| formula | space group | case | theory | result | observed |
|---|---|---|---|---|---|
| V2C | P-3m1 | at 600 K | r²SCAN | median free path (heat carriers) 58 nm; median speed (heat carriers) 4.0 km/s; median lifetime (heat carriers) 12 ps | - |
| double perovskite strontium aluminum tantalate | - | biaxially strained by +1% in the (110) plane | PET-OMAD-S (machine-learned potential) | energy relative to the unstrained cell 2.579 meV/atom; mean in-plane stress, positive in tension 3.463 GPa | - |
| La2Ni16In | R3m | - | r²SCAN | electrons per atom (filled shells, In 5s) 1.3; band centre from the Fermi level (filled shells, In 5s) -7.14 eV; electrons per atom (filled shells, In 5p) 2.5; band centre from the Fermi level (filled shells, In 5p) -4.39 eV | - |
| D019 WCo3 | P63/mmc | -3% biaxial strain in the (0001) plane | r²SCAN | volume 10.9 Å³/atom | unstrained WCo3 (P63/mmc): volume 11.69 Å³/atom (diffraction) |
| trigonal Ge2As2Te5(0001) on a cubic SrF2(111) substrate | - | - | r²SCAN+rVV10 | work of separation 0.271 J/m²; shortest distance across 3.67 Å; interface dipole -0.0648 eV | - |
| half-Heusler MgCuSn | - | - | RPA@r²SCAN | formation energy -0.21 eV/atom | - |
| Ba2AgBi2 | C2/m | - | r²SCAN+rVV10 | plasma frequency 0.79 eV; rms Fermi velocity 4.20 ×10⁵ m/s; resistivity times mean free path 358 ×10⁻¹⁶ Ω m²; lowest plasma frequency 0.40 eV; highest plasma frequency 1.05 eV; resistivity times mean free path along best axis 223 ×10⁻¹⁶ Ω m² | - |
| niobium pyrophosphate | Pca21 | - | r²SCAN | mean Bader basin volume (Nb) 10.4 Å³; mean Bader basin volume (P) 2.8 Å³; mean Bader basin volume (O) 17.3 Å³ | - |